Simulation summary

Task: estimate the r2SCAN meta-GGA result for Ag4Zn5 (space group No. 139).
Answer: colour CIELAB (L*) 89, colour CIELAB (a*) 4, colour CIELAB (b*) 3 and colour CIELAB (C*) 5

Task: estimate the r2SCAN meta-GGA result for Cu4Zn (space group C2/m).
Answer: plasma frequency 8.83 eV, rms Fermi velocity 11.2 ×10⁵ m/s, resistivity times mean free path 7.26 ×10⁻¹⁶ Ω m², lowest plasma frequency 8.59 eV, highest plasma frequency 9.12 eV and resistivity times mean free path along best axis 6.92 ×10⁻¹⁶ Ω m²

Task: estimate the r2SCAN meta-GGA result for the (0001) facet of Ba4Ga5SnSr (space group No. 187) (half a layer of Ba termination above BaGa and, on the other side, half a layer of Ba termination above SrSn).
Answer: mean surface energy 0.55 J/m² and mean tensile surface stress averaged over directions 0.6 N/m

Q: What does r2SCAN meta-GGA give for CaCu3Se3 (space group No. 148)?
A: The quadrupole coupling size (Cu) is 4.23 MHz, the highest NQR line (Cu) is 2.38 MHz, the field gradient Vzz (Se) is -2.37 ×10²¹ V/m² and the field gradient's asymmetry (Se) is 0.53.

Q: What does r2SCAN meta-GGA give for GaNb2V3 (space group No. 166)?
A: The states at the Fermi level is 0.98 per eV per atom.

Q: What does r2SCAN meta-GGA give for MoNd2O10Se2 (space group No. 2)?
A: The mean phonon frequency (Nd) is 137 cm-1, the mean phonon frequency (Mo) is 293 cm-1, the mean phonon frequency (Se) is 260 cm-1 and the mean phonon frequency (O) is 425 cm-1.

Q: What does r²SCAN+rVV10 give for Tl2MnHf2Se6 (space group C2/m) (at 300 K)?
A: The lattice thermal conductivity (a) is 0.93 W/(m K), the lattice thermal conductivity (b) is 0.75 W/(m K) and the lattice thermal conductivity (c) is 0.64 W/(m K).

Task: estimate the r2SCAN meta-GGA result for YNi2As2 (space group I4/mmm).
Answer: states at the Fermi level 0.33 per eV per atom

Q: What does PET-OMAD-S (machine-learned potential) give for Cu4GeSiTi3 (space group No. 189)?
A: The volume is 13.5 Å³/atom.

Task: estimate the r2SCAN meta-GGA result for cubic Laves phase Ni2Y.
Answer: density 7.59 g/cm³, energy above competing phases 5 meV/atom, cohesive energy 4.84 eV/atom and states at Fermi level 0.39 per eV per atom

Task: estimate the HISS+SOC result for the (100) facet of AgPt4 (space group No. 87) (9.4 Å thick) (remark: doubtful: it includes the strain energy of another functional's geometry).
Answer: surface energy 2.00 J/m2

Q: What does DFT (PBEsol) give for F3La (space group No. 194) ([0001] axis strained uniaxially by -2%)?
A: The volume is 13.2 Å³/atom.
When unstrained F3La (P63/mmc) is measured, the volume is 13.70 Å³/atom (diffraction).

Task: estimate the r2SCAN meta-GGA result for CuNbO4 (space group No. 14).
Answer: density 5.51 g/cm³, energy above competing phases 146 meV/atom and cohesive energy 5.42 eV/atom

Q: What does r2SCAN meta-GGA give for BiMg2ScO6 (space group R3)?
A: The refractive indices for light polarised (across c) is 2.098 and the refractive indices for light polarised (along c) is 2.075.

Task: estimate the r2SCAN meta-GGA result for Nb3Pd (space group No. 65).
Answer: field gradient Vzz (Pd) -5.16 ×10²¹ V/m², field gradient's asymmetry (Pd) 0.29, quadrupole coupling size (Pd) 82.3 MHz and highest NQR line (Pd) 24.3 MHz

Task: estimate the r2SCAN meta-GGA result for Ge (space group P43212).
Answer: hole mass (in the ab plane) 0.23 m_e and hole mass (along c) 0.75 m_e
Measurements on Ge (Fd-3m) find a hole mass of 0.3 m_e (298 K).

Q: What does GW (G0W0 from r²SCAN) give for Cd2P2Sr (space group No. 164)?
A: The calculated band gap is 1.50 eV.
In the lab, Cd2P2Sr (P-3m1) shows a band gap of 1.29 eV (a direct gap, at 298 K, by photoluminescence, on a powder).

Task: estimate the r²SCAN with HSE06 band edges result for a V_N center in N8O6P6Sr3 (space group No. 147) (6g position (0.03, 0.33, 0.39), host decomposition products as atomic reservoirs) (remark: further charges may be stable).
Answer: formation energy with Fermi level in mid gap 2.21 eV

Q: What does r2SCAN meta-GGA give for B2InN4Sc (space group No. 121) (remark: doubtful)?
A: The hole mass (harmonic mean over directions) is 1.726 m_e.

Q: What does r²SCAN+rVV10 give for R-3m RbSmO2(10-14) on Fd-3m Ge(111), fit 2?
A: The work of separation is 0.929 J/m², the shortest distance across is 1.84 Å and the interface dipole is -2.63 eV.

Task: estimate the r2SCAN meta-GGA result for 121Sb Mössbauer spectroscopy of O24P6Sb3V (space group No. 1).
Answer: mean isomer shift against InSb 9.75 mm/s

Q: What does SevenNet-0 (machine-learned potential) give for Al4NiZn (space group No. 141)?
A: The lowest optical phonon at the zone centre (negative if imaginary) is 101.7 cm⁻¹.

Q: What does r2SCAN meta-GGA give for Te in dilute solid solution in hexagonal CW (space group No. 187) (remark: it replaces W)?
A: The heat of solution at saturation is 7.02 eV and the change of volume is 5.2 Å³ per solute atom.

Q: What does r2SCAN meta-GGA give for Nb6S8Zn (space group No. 147)?
A: The interband ε2 (3 eV) is 11 and the interband ε2 (5 eV) is 10.